Simulation summary

We ran r2SCAN meta-GGA on YScGe2O7 [C2] and found that its average Y vibrational frequency ωav is 183 cm⁻¹, its average Sc vibrational frequency ωav is 287 cm⁻¹, its average Ge vibrational frequency ωav is 302 cm⁻¹ and its average O vibrational frequency ωav is 460 cm⁻¹.
We ran r2SCAN meta-GGA on orthorhombic MgHf₂O₅ [Cmcm] and found that its ε(0) is 11.7.
We ran r2SCAN+rVV10 on a film of tetragonal MoO₂(001) on HfN(100) and found that its ideal work of separation is 2.92 J/m², its shortest film–substrate distance is 2.08 Å and its work function difference (MoO₂ minus HfN) is 2.39 eV.
We ran r2SCAN+rVV10 on a film of TiTc(111) on As₂Te₃(001) and found that its shortest film–substrate distance is 2.38 Å and its potential step due to the interface dipole is -0.01 eV.
When La2Pd3Zn4Ga [P-4m2] is calculated with r2SCAN meta-GGA, the ħω_p (intraband, unscreened) is 4.01 eV, the unscreened plasma energy (minimum over polarisation directions) is 2.61 eV, the position of the lowest plasmon resonance is 12.21 eV, the −ε1/ε2 at 633 nm is 0.63, the opaque-surface solar absorptance α_sol is 33 % and the luminous transmittance of a 10 nm thick film is 30 %.
When hexagonal Au₃Cr₇O₁₂ [P6₃/mcm] is calculated with r2SCAN+U, the K0 is 173 GPa.
When YBrCl2 [C2/m] is calculated with r2SCAN+rVV10, the electron effective mass parallel to the layers is 1.1 m₀, the electron effective mass mn* (density of states) is 1.3 m₀, the 300 K effective density of conduction-band states NC is 3.5e+19 cm⁻³, the energy offset of the second conduction band from the first is 0.30 eV, the hole effective mass is 1.8 m₀ and the hole effective mass parallel to the layers is 2.5 m₀.
When orthorhombic Cs₂Li₃GaSe₄ [Ibam] is calculated with r2SCAN+rVV10, the electron effective mass mn* (density of states) is 0.44 m₀, the 300 K effective density of conduction-band states NC is 7.4e+18 cm⁻³, the energy offset of the second conduction band from the first is 0.41 eV, the hole effective mass is 2.0 m₀, the hole density-of-states effective mass is 2.7 m₀ and the effective density of states in the valence band at 300 K is 1.1e+20 cm⁻³.
When tetragonal ZrRh₅In₂ [I4/mmm] is calculated with r2SCAN meta-GGA, the volume is 15.9 Å^3/atom.
When p-type transport in double perovskite Sr₂CaTeO₆ is calculated with r2SCAN + spin-orbit coupling (remark: The holes are so heavy that they may hop rather than move in bands, which the calculation assumes), the peak relaxation-time-normalized power factor at 300 K is 12 ×10¹⁰ W/(m K² s), the peak relaxation-time-normalized power factor at 600 K is 14 ×10¹⁰ W/(m K² s) and the peak relaxation-time-normalized power factor at 900 K is 16 ×10¹⁰ W/(m K² s).
When orthorhombic MgZrIr [Pnma] is calculated with r2SCAN meta-GGA, the NN Mg–Ir separation is 2.66 Å and the NN Zr–Ir separation is 2.69 Å.
We ran r2SCAN meta-GGA on the (010) surface of Ti3AlC [Cmcm] (ending in half a plane of Al over 2 Ti) and found that its mean tensile surface stress (τ11 + τ22)/2 is 2.7 N/m.
We ran DFT (PBE) on monoclinic RhSi (rhodium monosilicide) [P2₁/c] and found that its lattice parameter a is 4.608 Å, its lattice constant c is 5.612 Å and its lattice angle β is 115.25 degrees. As measured, it has a = 4.589, b = 4.573, c = 5.524 Å (powder, on the paper's own axes).
We ran r2SCAN+rVV10 on orthorhombic Sr₃As₄ [Fdd2] and found that its mass density is 4.72 g/cm3, its ΔE vs. competing phases is -12 meV/atom and its crystal binding energy relative to isolated atoms is 3.74 eV/atom.
We ran r2SCAN+U on cubic Cs₂CaPuI₆ [Fm3̄m] and found that its volume magnetization μ0M is 0.14 T.
When orthorhombic Mg₂Cd₂HgS₅ [Imm2] is calculated with DFT (PBEsol), the heat of formation is -0.86 eV/atom.
When Ti2GeO6 [P42/mnm] is calculated with r2SCAN meta-GGA, the me* is 1.30 m₀.
We ran HSE06 hybrid DFT on RbLi2I2Br [Imm2] and found that its calculated E_gap is 5.19 eV.
When tetragonal Cs₄KF₅ [I4/m] is calculated with r2SCAN + spin-orbit coupling, the energy separation of the spin-split valence bands is 0.00 meV, the valence-band spin-splitting coefficient α is 0.00 eV Å, the conduction band spin-splitting energy is 0.00 meV and the k-linear conduction-band spin-splitting coefficient is 0.00 eV Å.
When tetragonal FeRu₄In₅ [P4/mmm] (constrained to the FeCo₄In₅ lattice) is calculated with DFT (PBEsol), the average DOS within approximately ±0.2 eV of the Fermi level is 1.045 states/eV per atom, the spin polarization around the Fermi energy is -27.09 % and the largest on-site spin moment is 1.752 Bohr magnetons.
When tetragonal HfPd₁₄Al [P4/mmm] is calculated with r2SCAN meta-GGA, the density of states at the Fermi energy including spin-orbit interaction is 0.83 per eV per atom.
We ran HSE06 hybrid DFT on the (100) tetragonal BaRuIrAs₂ surface [I4̄m2] (6.1 Å thick film) and found that its calculated E_gap is 0.00 eV.
When LiMgH3 [R-3] is calculated with PET-OMat-S+D3(BJ) (machine-learned potential), the VRH shear modulus G is 39.25 GPa, the aggregate Young's modulus Y (VRH) is 89.56 GPa, the elastic stiffness c11 is 98.99 GPa, the elastic stiffness c12 is 32.74 GPa, the elastic stiffness c13 is 2.71 GPa and the elastic stiffness c33 is 102.2 GPa.
We ran HSE06 hybrid DFT on monoclinic Rb₂K₂V₂O₇ [C2/m] and found that its calculated direct gap Eg^dir is 5.18 eV and its calculated band-gap energy (incl. SOC) is 5.08 eV.
When trigonal YScCu₂Ga₂ [P3̄m1] is calculated with r2SCAN meta-GGA, the Drude plasma energy ħΩ_p is 4.07 eV, the Fermi velocity vF (rms) is 5.72 ×10⁵ m/s, the λ × ρ0 is 18.0 ×10⁻¹⁶ Ω m², the smallest principal plasma frequency is 3.88 eV, the ħω_p (max) is 4.16 eV and the best-axis ρλ is 17.6 ×10⁻¹⁶ Ω m².
We ran rMS-RPBEl on tetragonal LaCu₂BiO₂Se₂ [P4mm] (+1.5% equibiaxial strain in (100)) and found that its volume is 18.2 Å^3/atom.
When triclinic MnRh₄Au [P1̄] is calculated with r2SCAN meta-GGA, the heat of formation is -0.06 eV/atom.
We ran r2SCAN meta-GGA on triclinic NaCa₆TiSi₄O₁₆(O₂) [P1̄] and found that its energy above the ground-state hull is 42 meV/atom, its crystal binding energy relative to isolated atoms is 5.99 eV/atom and its mass density is 2.99 g/cm3.
When Pmmn Cu3Al(001) on I-42d ZnGeP2(110) is calculated with r2SCAN+rVV10 with HSE06 band edges (remark: this method failed a lab check: a barrier's change between two metals on one substrate), the Ec − EF at the interface is 1.07 eV and the EF − Ev at the interface is 0.80 eV.
When a neutral vacant C site (VC) in rhombohedral HfNbC₂ [R3m] (C-rich regime) is calculated with r2SCAN meta-GGA, the formation energy E_f is -0.03 eV.
We ran HSE06 hybrid DFT on the (101) monoclinic Sr₃Al₂As₄ surface [C2/c] (Al-terminated, with As beneath, from the bulk band edges) and found that its surface EA is 2.17 eV.
When rhombohedral BaCdBiBr [R3̄m] is calculated with PET-OMAD-S (machine-learned potential), the lowest optical-branch frequency at the BZ center (negative for an imaginary mode) is 20.40 cm⁻¹.